Calculated properties

FeMgO$_3$ (R-3, No. 148); HSE06; calculated least direct gap 1.77 eV
6R-plumbous iodide, electron carriers; r2SCAN with spin–orbit coupling; Seebeck coefficient at 300 K (doping 1e+18 per cm³) -458 μV/K; Seebeck coefficient at 300 K (doping 1e+19 per cm³) -266 μV/K; Seebeck coefficient at 300 K (doping 1e+20 per cm³) -108 μV/K; Seebeck coefficient at 300 K (doping 1e+21 per cm³) -17 μV/K
Fe$_3$Ta$_2$La (P4/mmm, No. 123); r2SCAN; sizes of spin moments (with spin-orbit coupling, La) 0.16 μB; net spin moment (with spin-orbit coupling) 1.67 μB per formula unit
Ta$_5$B$_6$ (Cmmm, No. 65); r2SCAN; volume 10.6 Å³/atom; vs experiment: volume = 10.61 Å³/atom (diffraction)
CuI$_3$ (P-1, No. 2); HSE06; calculated band gap 0.56 eV
CdPb$_5$Br$_{12}$ (C2/m, No. 12); r2SCAN+rVV10; field gradient Vzz (Cd) 1.22 ×10²¹ V/m²; field gradient's asymmetry (Cd) 0.09
Cu$_5$Ni (R32, No. 155); HSE06; energy of formation 0.05 eV/atom
Cr$_3$V$_5$ (P4/mmm, No. 123); r2SCAN; lattice constant a 2.911 Å; lattice constant c 11.73 Å; density 6.860 g/cm³; mean distance to the nearest neighbour 2.492 Å
Zn$_7$P$_{10}$ (Fdd2, No. 43), electron carriers; r2SCAN with spin–orbit coupling; highest power factor over relaxation time (300 K) 7.8 ×10¹⁰ W/(m K² s)
cubic antiperovskite Ca$_3$GeO (Pm-3m, No. 221), $\mathrm{Fe_{Ca}}$; r2SCAN with HSE06 band edges; transition level above valence band (0/-1) 0.10 eV; transition level below conduction band (0/-1) 0.39 eV
PdMnTe$_3$ (Pm, No. 6); r2SCAN+rVV10; mean Bader basin volume (Mn) 13.6 Å³; mean Bader basin volume (Pd) 19.4 Å³; mean Bader basin volume (Te) 31.5 Å³
Be$_2$Zn$_2$K$_2$Si$_3$O$_{11}$ (Imma, No. 74); r2SCAN; highest phonon frequency 1158 cm-1; highest longitudinal phonon frequency at gamma 1145 cm-1; mean phonon frequency 463 cm-1; Debye temperature of the mean phonon frequency 889 K; widest phonon gap 25 cm-1; zero point energy 86.2 meV/atom